First-principles data

compound; symmetry; system; expt.; theory; result
Cd5SeTe4; #82; -; Cd5SeTe4 (alloy, F-43m): band gap 1.43 eV (photoluminescence); HSE06; computed lowest direct band-gap energy E_dir 1.466 eV
ZnAl2O4 spinel; -; -0.75% uniaxial strain along [110]; -; TPSSh; computed lowest direct band-gap energy E_dir 5.195 eV
delafossite ScCuO2; R-3m; +4.5% biaxial strain in the (11-20) plane, other dimensions held; unstrained ScCuO2 (3-layer polytype, R-3m): optical gap 3.88 eV (powder, UV-vis absorption spectra); PBEsol; computed lowest direct band-gap energy E_dir 2.186 eV
gittinsite (CaZrSi2O7); -; -; -; HSE06; computed lowest direct band-gap energy E_dir 6.607 eV
HfS3; #11; +1.5% uniaxial strain along [100]; HfS3 (monoclinic ZrSe3-type, P21/m): smallest direct gap 2.3 eV (nanostructure, UV-vis-NIR absorption); TASK; computed lowest direct band-gap energy E_dir 1.957 eV
RaSrBr4; #166; +2% biaxial strain in the (0001) plane; -; r2SCAN+rVV10; computed lowest direct band-gap energy E_dir 4.837 eV
rock-salt BaO; Fm-3m; +1% biaxial strain in the (110) plane, other dimensions held; unstrained BaO (NaCl type, Fm-3m): smallest direct gap 3.98 eV (single crystal, 2 K, direct gap at X point); WC; computed lowest direct band-gap energy E_dir 1.974 eV
BaSrAl4S8; #21; +1% biaxial strain in the (100) plane; -; SG4; computed lowest direct band-gap energy E_dir 3.847 eV
Ga2BNP2; Cm; -; -; HSE06; computed lowest direct band-gap energy E_dir 1.496 eV
orthorhombic-I HfO2; Pbca; -; HfO2 (phase not stated): smallest direct gap 5.9 eV; HSE06; computed lowest direct band-gap energy E_dir 6.146 eV
K2PbCl4; #12; +0.8% biaxial strain in the (001) plane; -; r²SCAN; computed lowest direct band-gap energy E_dir 3.924 eV
Li7TaO6; #146; -1.5% biaxial strain in the (11-20) plane; -; DD-RSH-CAM; computed lowest direct band-gap energy E_dir 8.329 eV
delafossite AgInO2; -; -; smallest direct gap 3.0 eV (3-layer polytype, powder, diffuse reflectance); DSH; computed lowest direct band-gap energy E_dir 3.297 eV
Ca2HfTiO6; #87; +2.4% uniaxial strain along [100], other dimensions held; -; GW (G0W0@r2SCAN); computed lowest direct band-gap energy E_dir 4.774 eV
LuSnSbTe4; #160; -; -; HSE06; "computed lowest direct band-gap energy E_dir 0.768 eV; direction-averaged hole mass m_h (harmonic mean) 0.367 m0"
BaAl2SiSe6; P1; +2.4% biaxial strain in the (010) plane, other dimensions held; -; HSE06; "computed lowest direct band-gap energy E_dir 3.615 eV; strain energy 5.478 meV/atom; half-trace of the in-plane stress tensor (compression negative) 1.252 GPa"